Simulation summary

r²SCAN predicts that orthorhombic Zn2La3Si2 (space group Immm, orthorhombic) has a bulk modulus of elasticity of 65.1 GPa.
r²SCAN+U predicts that CuO (space group I41/acd) has a shear modulus G of 63 GPa and a Young's modulus E of 168 GPa. Experimentally, CuO (C2/c) has a shear modulus of 47 GPa (polycrystal, measured elastic data extrapolated to full density) and a Young's modulus of 125 GPa (polycrystal, measured elastic data extrapolated to full density).
HSE06 gives monoclinic TaAcRa2O6 (space group C2/m, monoclinic) a calculated electronic band gap of 5.00 eV.
r²SCAN gives NbCr (space group Pm-3m) a Nb–Cr nearest-neighbor distance of 2.69 Å.
r²SCAN+rVV10 predicts that Ni(111) on NaF(110) (rock salt structure) (remark: this method failed a lab check: a work of adhesion's change between two substrates) has a work of separation (WoS) of 0.62 J m⁻², a work of adhesion (limited to the metal's work of cohesion) of 0.62 J m⁻² and a wetting angle of 138 deg.
HSE06 gives rhombohedral PaSc3Rb3Te8 (space group R-3m, rhombohedral) a calculated smallest valence-to-conduction band separation at the same k-point of 1.63 eV.
r²SCAN predicts that tetragonal Bi3Rh4MgLa2 (space group P-4m2, tetragonal) has a Mg quadrupolar coupling magnitude of 0.819 MHz and a highest Mg NQR frequency of 0.246 MHz.
HSE06 gives orthorhombic CrCeCsO4 (space group Imma, orthorhombic) a highest Cr on-site moment magnitude within atom-centered spheres of 2.54 μB.
PBEsol predicts that triclinic NiCuCl3I (space group P1, triclinic) (remark: not the ground state) has a calculated electronic band gap of 0.00 eV.
r²SCAN predicts that tetragonal Sn2ZnMgBa (space group I-4m2, tetragonal) has a ΔE_f of -0.49 eV per atom.
isotropic Eliashberg theory in r²SCAN predicts that monoclinic V3Ti2C4 (space group C2/m, monoclinic) has a T_c (isotropic Migdal–Eliashberg) of 0.8 K.
r²SCAN predicts that orthorhombic Au4Pd3Ti (space group Immm, orthorhombic) has a DOS at the Fermi level (SOC included) of 0.39 per eV per atom.
OFR2 predicts that tetragonal Co2FeMn (space group P4/mmm, tetragonal) has a ΔE_f of -0.13 eV per atom.
PET-OMAD-S (machine-learned potential) gives tetragonal SnBaN2 (space group I-42d, tetragonal) a lowest optical phonon frequency at Γ (imaginary shown as negative) of 97.47 1/cm.
LDA gives cubic AlBe4Fe (space group F-43m, cubic) a cell volume per atom of 8.5 Å3/atom.
r²SCAN+rVV10 gives RbKB2Br8 (space group R-3) a mean Rb Bader volume of 28.4 Å3, a mean K Bader volume of 22.9 Å3, a mean B Bader volume of 4.4 Å3 and a mean Br Bader volume of 37.9 Å3.